[PET-OMAD-S (machine-learned potential)] AuYTe2 in R-3m: volume = 35.8 Å³ per atom
[r2SCAN] Pd3MgSr2Sb4 in P-4m2: volume = 24.3 Å³ per atom
[r2SCAN+rVV10] Rb2Hg2PdI4 in I4/mmm: volume = 35.2 Å³ per atom
[r2SCAN+U+rVV10] FeScO2Br2 in Pmm2: volume = 19.1 Å³ per atom
[r2SCAN] ZnSrH4 in I41/a: volume = 12.4 Å³ per atom
[HSE06] AlZnCuSe3 in Cm: volume = 22.4 Å³ per atom
[r2SCAN+U] ZrAlMnO5 in P21/c: volume = 9.9 Å³ per atom
[PBEsol] TaBe2 in Fd-3m: volume = 11.3 Å³ per atom
[r2SCAN+rVV10] PtCuS2 in I41/amd: volume = 15.4 Å³ per atom
[HSE06] TiCu2Rb2S4 in P42/mcm: volume = 23.6 Å³ per atom; vs expt.: volume 22.95 Å³/atom (153 K, diffraction)
[r2SCAN] GaCuNb in Amm2: volume = 14.4 Å³ per atom
[r2SCAN] ZnRhRuSi in F-43m: volume = 12.7 Å³ per atom